Calculated properties

We ran HSEsol on Cs2KNbSe4 (P2_12_12_1, No. 19) and found that its net magnetic moment is 0.00 μB per atom. When La2EuB2N4 (Immm, No. 71) is calculated with r²SCAN, the net magnetic moment is 0.73 μB per atom. We ran r²SCAN on Ba2Ag2WTe5 (R-3m, No. 166) (remark: the magnetic order is undecided) and found that its net magnetic moment is 0.00 μB per atom. We ran r2SCAN+U on Sr2NiRhO6 (I4/m, No. 87) and found that its net magnetic moment is 0.00 μB per atom. We ran r2SCAN+U on iron(II) metasilicate (FeSiO3) (C2/c, No. 15) and found that its net magnetic moment is 0.00 μB per atom. We ran HSE06 on Th3Si2 (P4/mbm, No. 127) and found that its net magnetic moment is 0.00 μB per atom. When Mn3NiPt4 (I4/mmm, No. 139) is calculated with r²SCAN, the net magnetic moment is 0.00 μB per atom. We ran r2SCAN+U on TiVO4 (I4_1md, No. 109) and found that its net magnetic moment is 0.17 μB per atom. We ran r2SCAN-L on zirconium(III) chloride (ZrCl3) (P6_3/mcm, No. 193) and found that its net magnetic moment is 0.00 μB per atom. When Mo4FeB3 (I4/mcm) is calculated with r²SCAN, the net magnetic moment is 0.00 μB per atom. We ran HSEsol on SrMg7Cd24Te32 (Fmm2) and found that its net magnetic moment is 0.00 μB per atom. When RbHgV2Br8 (C2/m, No. 12) is calculated with r2SCAN+U+rVV10, the net magnetic moment is 0.00 μB per atom. When Fe3PdP (Pm-3m, No. 221) is calculated with GGA-PBEsol, the net magnetic moment is 1.44 μB per atom. We ran r²SCAN on CoRh6Pt5 (Immm) and found that its net magnetic moment is 0.51 μB per atom. When Ti2TaNbNi2Al10 (I4/mmm) is calculated with optB86b-vdW, the net magnetic moment is 0.11 μB per atom. We ran r²SCAN on BaFeTe3 (P1) and found that its net magnetic moment is 0.01 μB per atom. When barium tritelluride (BaTe3) (P-42_1m, No. 113) is calculated with HSE06, the net magnetic moment is 0.00 μB per atom. When Mn2Co3Ge (P-3m1, No. 164) is calculated with r²SCAN, the net magnetic moment is 1.50 μB per atom. When U4Co3Ni (P-4m2, No. 115) is calculated with r²SCAN, the net magnetic moment is 0.62 μB per atom. When A15 niobium stannide (Pm-3n, No. 223) is calculated with r²SCAN (remark: the magnetic order is undecided), the net magnetic moment is 0.13 μB per atom. When ThAsSe (P4/nmm) is calculated with r2SCAN+rVV10, the net magnetic moment is 0.00 μB per atom. When BiPa3S8 (R-3m) is calculated with r2SCAN+rVV10, the net magnetic moment is 0.02 μB per atom. When Cr2Ti3Sn(PO4)6 (P1) is calculated with r2SCAN+U, the net magnetic moment is 0.00 μB per atom. We ran r2SCAN+rVV10 on C6H18Cl4CoN2 (P-1, No. 2) and found that its net magnetic moment is 0.10 μB per atom. When MnFe3F10 (C2/m, No. 12) is calculated with r2SCAN+U, the net magnetic moment is 0.00 μB per atom. When XA-type Fe2CoSi is calculated with HSE06 (remark: in its own antiferromagnetic order), the net magnetic moment is 0.00 μB per atom. In the lab, it shows a saturation moment per atom of 1.22 μB (polycrystal, 5 K, SQUID magnetometry at 5 T). When KCeSiS4 (P2_1, No. 4) is calculated with r2SCAN+rVV10, the net magnetic moment is 0.14 μB per atom. When K3MnCl6 (P2_1/c, No. 14) is calculated with r2SCAN+U+rVV10, the net magnetic moment is 0.40 μB per atom. When U2Ir2Ga (P4/mbm, No. 127) is calculated with GGA-PBEsol, the net magnetic moment is 0.13 μB per atom. When MgTiFe4 (F-43m, No. 216) (+0.5% [111] uniaxial strain) is calculated with GGA-PBEsol (remark: doubtful), the net magnetic moment is 0.89 μB per atom. When NaPbCu2Cl6 (P1) is calculated with r2SCAN+U+rVV10, the net magnetic moment is 0.10 μB per atom. We ran mBEEF on MgFeO2 (P4/mmm, No. 123) and found that its net magnetic moment is 1.00 μB per atom.